Compound & Symmetry & System & measured & Theory & Remark & Result \\
\hline
layered hexagonal MoMgN2 & - & (0001) in-plane biaxial strain of +2% & - & GW (G₀W₀@PBE) & - & computed Eg 0.9 eV \\
Ti4AlN5 & I4/mmm & - & - & r²SCAN & - & solar absorption efficiency of a flat surface 31 %; plasmonic quality factor −ε1/ε2 at 800 nm 1.94; reflectance R at λ = 800 nm 86 %; luminous transmittance in daylight (10 nm film) 68 %; reflectivity difference ΔR between polarisations at λ = 800 nm 16 points; intermediate principal plasma energy normalized to the largest 1 \\
BaMg2N2 & P-3m1 & - & - & r2SCAN, averaged at 300 K & - & avg. mh* 1.00 m0 \\
B2 RuTi & Pm-3m & - & - & phonons alone in r2SCAN, at 300 K & - & electronic mean free path ℓ at T = 300 K calculated with r²SCAN 37.7 nm \\
LaAgTe2 & P21/c & temperature: 300 & - & Boltzmann equation in PET-OMat, on a structure that the potential relaxed and DFT didn't & - & direction-averaged lattice thermal conductivity at 300 K from the phonon BTE with a machine-learning interatomic potential 0.68 W/(m K); largest principal value of the lattice thermal conductivity tensor at 300 K (machine learning interatomic potential, phonon BTE) 0.77 W/(m K); lattice contribution to the thermal conductivity at 300 K, minimized over direction (Boltzmann equation, ML interatomic potential) 0.57 W/(m K); ratio of κL along the most conductive direction to that along the least conductive at 300 K (Boltzmann transport, ML interatomic potential) 1.35; isotropic average of κl at 300 K in the absence of isotopic disorder (MLFF-based Boltzmann transport calculation) 0.68 W/(m K); MLIP-predicted mean relative line width of the phonon modes at 300 K from the Peierls-Boltzmann equation 5.5 % \\
UGa3 & Pm-3m & - & volume = 19.16 Å³/atom (diffraction) & r²SCAN & - & mean atomic volume 19 Å^3/atom \\
ruthenium aluminide & P-6m2 & - & - & PET-MAD-S 1.6 (machine-learned potential) & - & lowest ω_opt(Γ) (< 0 if imaginary) 208.0 cm⁻¹ \\
LiAl2 & I4/mmm & - & - & GGA-PBEsol & - & electron-phonon-coupling-weighted log-average phonon energy 22.7 meV; London penetration depth λL in the clean limit 31 nm; coherence length ξ of the defect-free superconductor 1123 nm; λep⟨(ħω)²⟩ 320 meV² \\
AlTiN2 & P4/nmm & at the lattice parameters of ScAlN2 & - & r²SCAN & - & mean NN distance 2.057 Å; average Ti-site bond length (6 nearest neighbors) 2.187 Å \\
KScS2 & P63/mmc & - & - & r2SCAN+rVV10 & - & bulk modulus B 56 GPa \\
Al2AsSb & P-4m2 & (001) in-plane biaxial strain of +0.75% & - & r²SCAN & - & electron band mass 0.18 m0 \\
GePS & Cmcm & - & - & r²SCAN & - & εs 10 \\
GeSnC2 & P-4m2 & - & - & LAK & - & mean atomic volume 14 Å^3/atom \\
copper indium telluride & I-42d & at a pressure of 1.5 GPa & CuInTe2 (I-42d) at ambient pressure: volume = 29.33 Å³/atom (diffraction) & GGA-PBEsol & - & mean atomic volume 29 Å^3/atom \\
MnV3Zr2 & R-3m & - & - & GGA-PBE & - & crystal density 6.76 g cm⁻³; energy above the lowest-energy combination of other phases -12 meV/atom; E_coh 5.51 eV atom⁻¹; DOS at the Fermi level 1.27 per eV per atom \\
barium carbonate & R3m & ε = +4.5% along [0001], all other strain components zero & - & GGA-PBE & doubtful & hole eff. mass (directional harmonic avg.) 2.442 m0 \\
AlBeB & F-43m & - & - & GGA-PBEsol & - & mean atomic volume 10 Å^3/atom \\
Ni2YSi2 & I4/mmm & - & - & PET-OMAD-S (machine-learned potential) & - & stiffness matrix element C44 83.60 GPa; Hill-averaged Poisson ratio 0.288; longitudinal sound speed in the polycrystalline material 6.177 km/s; transverse elastic wave velocity in the polycrystal 3.371 km/s; Debye temperature ΘD from the average sound velocity 458.3 K \\
Tl2HgSiTe4 & P4/nbm & - & Tl2HgSiTe4 (tetragonal, I-42m): density = 7.687 g/cm³ (X-ray density) & r2SCAN+rVV10 & - & crystal density 7.55 g cm⁻³; energy above the lowest-energy combination of other phases 26 meV/atom; E_coh 2.77 eV atom⁻¹ \\
B2NP & P3m1 & - & - & PET-OMAD-S (machine-learned potential) & without LO-TO splitting & ω_max(Γ) 963 cm⁻¹ \\
cesium aluminate & Fd-3m & - & - & r²SCAN & - & magnetization M 0.0 μ_B/atom \\
PbSc3Se4 & Pm-3m & - & - & GGA-PBEsol & - & E_f -1.2 eV atom⁻¹ \\
Ho2ZnTiO6 & P21/c & - & - & GGA-PBEsol & - & εs 49 \\
Bi2Gd & P4/nmm & - & - & r²SCAN & - & crystal density 10.28 g cm⁻³; E_coh 3.45 eV atom⁻¹; DOS at the Fermi level 0.545 per eV per atom \\